DFT results

formula	space group	case	method	result	measured
Ba₂P₂TeO₉	P1̄	(0 1 1) face, O-terminated, with O and Te beneath	r2SCAN	energy of filled surface states above the top of the valence band 0.16 eV; surface LUMO depth below the bulk conduction band minimum 0.21 eV; mean of the two principal surface stresses (tension positive) 0.3 N/m	-
CoMn₂Po₃	P6₃/mmc	-	r2SCAN	magnetic moment 1.83 μB/atom	-
IrLa₃NSe	P2₁/m	-	r²SCAN+rVV10	La 5d orbital occupancy per atom 1.8; occupied La 5d band center relative to the Fermi level -2.88 eV; La 4f orbital occupancy per atom 0.2; occupied La 4f band center relative to the Fermi level -2.26 eV; Ir 5d orbital occupancy per atom 8.1; occupied Ir 5d band center relative to the Fermi level -2.41 eV	-
Y₂S₂Se	Immm	-	LDA	compression modulus 58 GPa	-
Ba-Rh-Pt-Au compound Ba₆RhPtAu	P3̄1c	-	r2SCAN	E_f -0.51 eV/atom	-
SrLa5F17	Cm	-	r2SCAN	energy separation between the two highest valence bands 0.00 eV	-
C6H4AgNO2	P21/c	-	HSE06	calculated lowest direct bandgap 3.66 eV; calculated band gap with SOC 3.63 eV	-
GeOsS	P2₁2₁2₁	-	r²SCAN+rVV10	magnetic moment 0.00 μB/atom	-
Be2Ge2As3P	C2	interstitial H, in the growth that favours it most	r²SCAN with HSE06 band edges	formation energy (EF = Eg/2) 1.99 eV	-
Cu-Sn compound Cu₃Sn	Pm3̄m	-	vdW-DF2	volume 16.4 Å^3/atom	Cu3Sn (Cmcm): volume = 14.29 Å³/atom (293 K, diffraction)
orthorhombic SnS	Pnma	-	optB88-vdW	calculated lowest direct bandgap 1.11 eV	smallest direct gap = 1.39 eV (alpha-SnS, orthorhombic Pnma, single crystal, 27 K, spectroscopic ellipsometry)
La-Pd-In-Sn compound La₂Pd₃InSn₄	P4̄m2	-	r2SCAN	Sn 5p orbital occupancy per atom 2.7; occupied Sn 5p band center relative to the Fermi level -3.03 eV	-